| compound | symmetry | case | functional | result | experimental value |
|---|---|---|---|---|---|
| MgAs2O6 | P-31m | - | HSE06 | cell length a 4.758 angstrom; c-axis lattice parameter 4.559 angstrom; crystal density 5.019 g/cm3; nearest-neighbor distance averaged over all atoms 1.857 angstrom | - |
| alpha-Cr$_{2}$Ti | - | Ca on the Ti site ($\mathrm{Ca_{Ti}}$), 1 in 8 | r2SCAN | cell length a 6.882 angstrom; mean distance between the dopant and its 16 nearest neighbours 2.933 angstrom; change in average atomic volume 2.602 % | - |
| orthorhombic SnGaFe$_{4}$Os$_{2}$ | Amm2 | - | PBEsol | cell length a 4.276 angstrom; b 5.348 angstrom; c-axis lattice parameter 9.330 angstrom; crystal density 12.33 g/cm3; nearest-neighbor distance averaged over all atoms 2.533 angstrom; shortest Os–neighbor distance in the first coordination shell 2.566 angstrom | - |
| zero-dimensional perovskite PbCs$_{4}$Br$_{6}$ | - | - | r2SCAN0 | cell length a 13.809 angstrom; c-axis lattice parameter 17.392 angstrom | a = 13.719, c = 17.308 Å (trigonal zero-dimensional halide, powder, 298 K, hexagonal setting, synchrotron XRD) |
| monoclinic GaZn$_{2}$AgSe$_{4}$ | Pm | Pb on the Ga site ($\mathrm{Pb_{Ga}}$), 1 in 4 | r2SCAN | cell length a 6.697 angstrom; b 4.059 angstrom; c-axis lattice parameter 7.236 angstrom; mean distance between the dopant and its 4 nearest neighbours 2.914 angstrom; change in average atomic volume 2.528 % | - |
| Nb4SnC2S | P-6m2 | - | r2SCAN | cell length a 3.299 angstrom; c-axis lattice parameter 12.64 angstrom | - |
| rhombohedral InPt$_{3}$ | R$\bar{3}$m | - | r2SCAN | cell length a 5.679 angstrom; c-axis lattice parameter 6.950 angstrom; crystal density 17.97 g/cm3; nearest-neighbor distance averaged over all atoms 2.838 angstrom; average distance between In and its 12 nearest neighbours 2.839 angstrom | InPt3 (yixunite, Pm-3m): density = 18.33 g/cm³ (given as specific gravity) |
| monoclinic ZrHfS$_{2}$Se$_{2}$ | C2/m | - | r2SCAN+D3(BJ) | cell length a 13.66 angstrom; b 3.696 angstrom; c-axis lattice parameter 6.414 angstrom; crystal density 5.661 g/cm3; nearest-neighbor distance averaged over all atoms 2.588 angstrom; interaxial angle β in the conventional cell 117.0 degrees | - |